Computed values

an estimate of Ce³⁺'s light (r²SCAN+U ΔSCF and a learned potential's force constants, scaled to measurement) predicts that Sr2Al2SiO7 (P21) has a predicted energy of the 5d–4f luminescence of Ce³⁺ of 3.48 eV.

an estimate of Ce³⁺'s light (r²SCAN+U ΔSCF and a learned potential's force constants, scaled to measurement) predicts that KNa2GdBr6 (P21) has a predicted energy of the 5d–4f luminescence of Ce³⁺ of 3.41 eV.

an estimate of Ce³⁺'s light (PBEsol ΔSCF and a learned potential's force constants, scaled to measurement) predicts that NaLiCaI<sub>4</sub> (P2/m) has a predicted energy of the 5d–4f luminescence of Ce³⁺ of 3.12 eV.

an estimate of Ce³⁺'s light (r²SCAN+U ΔSCF and a learned potential's force constants, scaled to measurement) predicts that CaZnF<sub>4</sub> (I4<sub>1</sub>/a) has a predicted energy of the 5d–4f luminescence of Ce³⁺ of 4.00 eV.

an estimate of Ce³⁺'s light (PBEsol ΔSCF and a learned potential's force constants, scaled to measurement) predicts that vaterite-type YBO3 (C2/c) has a predicted energy of the 5d–4f luminescence of Ce³⁺ of 3.38 eV.

an estimate of Ce³⁺'s light (r²SCAN+U ΔSCF and a learned potential's force constants, scaled to measurement) gives Cs<sub>2</sub>BaCl<sub>4</sub> (I-42d) a predicted energy of the 5d–4f luminescence of Ce³⁺ of 3.85 eV.

an estimate of Ce³⁺'s light (r²SCAN+U ΔSCF and a learned potential's force constants, scaled to measurement) predicts that CaY<sub>4</sub>Mg<sub>3</sub>Al<sub>4</sub>Hf<sub>4</sub>O<sub>24</sub> (I-4) has a predicted energy of the 5d–4f luminescence of Ce³⁺ of 3.00 eV.